First-principles data

r²SCAN run on monoclinic Ba5Cu (space group Cm) finished: V/N = 56.4 A^3/atom
GGA-PBEsol run on CrIr3 (space group Pm-3m) finished: V/N = 13.5 A^3/atom
GGA-PBEsol run on tetragonal Hf2VMoGa2 (space group P-4m2) finished: V/N = 16.6 A^3/atom
r2SCAN+D3(BJ) run on monoclinic In2Al2Ga2Te5Se (space group Cm), +1.5% uniaxial strain along [010] finished: V/N = 31.9 A^3/atom
PET-MAD-S 1.6 (machine-learned potential) run on monoclinic La3PdPtGe4 (space group Cm) finished: V/N = 23.0 A^3/atom
r²SCAN run on Y2MgTiN (space group P4/mmm) finished: V/N = 20.5 A^3/atom
MACE-MPA-0 (machine-learned potential) run on rhombohedral Hf2NiAl3 (space group R-3m) finished: V/N = 16.4 A^3/atom
r²SCAN run on hexagonal Zr6PtBi2 (space group P-62m) finished: V/N = 22.8 A^3/atom
LDA run on Mg2Cu (space group P-3m1) finished: V/N = 17.3 A^3/atom [lab value: Mg2Cu (Fddd): volume = 18.22 Å³/atom (diffraction)]
MACE-MPA-0+D3(BJ) (machine-learned potential) run on 27R-SiC (space group R3m), -0.8% biaxial strain in the (0001) plane finished: V/N = 10.2 A^3/atom [lab value: unstrained SiC (27-layer polytype, R3m): volume = 10.34 Å³/atom (diffraction)]
BEEF-vdW run on rhombohedral PbPtF6 (space group R-3m) finished: V/N = 14.9 A^3/atom
r²SCAN run on trigonal Ba2In6Sn (space group P-3m1) finished: V/N = 30.2 A^3/atom
GGA-PBEsol run on hexagonal CsCdSb (space group P63/mmc) finished: V/N = 39.1 A^3/atom
r²SCAN run on orthorhombic LaNiSn3 (space group Pmn21) finished: V/N = 24.3 A^3/atom
r2SCAN+U run on rhombohedral CuNbWO6 (space group R3) finished: V/N = 12.0 A^3/atom
MACE-MPA-0 (machine-learned potential) run on tetragonal Lu2Pd3ZnSi4 (space group P-4m2) finished: V/N = 16.9 A^3/atom